Nb3Mo13 (space group Amm2, no. 38), at 20 GPa
functional: PET-OMAD-S (machine-learned potential)
cell volume per atom: 15 A^3/atom

AgFeS2 (space group I-42d)
functional: r2SCAN
cell volume per atom: 21 A^3/atom
experimental value: volume 20.04 Å³/atom (diffraction)

Re2AlGaSi2 (space group P4mm, no. 99), m/n superlattice, m = 1, n = 1
functional: PET-OMAD-S (machine-learned potential)
cell volume per atom: 13 A^3/atom

Mn3Nb6O11 (space group P-3m1, no. 164)
functional: r2SCAN+U
cell volume per atom: 12 A^3/atom

WAu4 (space group R-3m)
functional: EAM (force field)
cell volume per atom: 17 A^3/atom

ZrSnO4 (space group P-421m), 2 + 2 superlattice
functional: r2SCAN
cell volume per atom: 13 A^3/atom

TbTiGe (space group I4/mmm, no. 139)
functional: r2SCAN
cell volume per atom: 21 A^3/atom
experimental value: TbTiGe (P4/nmm): volume 20.76 Å³/atom (diffraction)

La2Co2Zn (space group C2/c, no. 15)
functional: r2SCAN
cell volume per atom: 20 A^3/atom

ScVO2(SO3)2 (space group P21/c)
functional: HSE06
cell volume per atom: 14 A^3/atom

WCo4Au4 (space group Cm, no. 8)
functional: r2SCAN
remark: doubtful
cell volume per atom: 15 A^3/atom

Ce2Ta3Nb3Se6S6 (space group P-62m, no. 189)
functional: r2SCAN
cell volume per atom: 22 A^3/atom

ordered Ga1.5Al0.5O3 (space group R-3, no. 148)
functional: r2SCAN
cell volume per atom: 10 A^3/atom

MnFe4SiB2 (space group I4/mcm)
functional: r2SCAN
cell volume per atom: 10 A^3/atom

SrZnNiO3 (space group Pmc21, no. 26)
functional: r2SCAN+U
cell volume per atom: 12 A^3/atom

BaGa2O3S (space group Imm2, no. 44)
functional: r2SCAN
cell volume per atom: 17 A^3/atom

ordered Mg0.5Hg0.5O (space group R-3m, no. 166), at 8 GPa
functional: PBEsol
cell volume per atom: 12 A^3/atom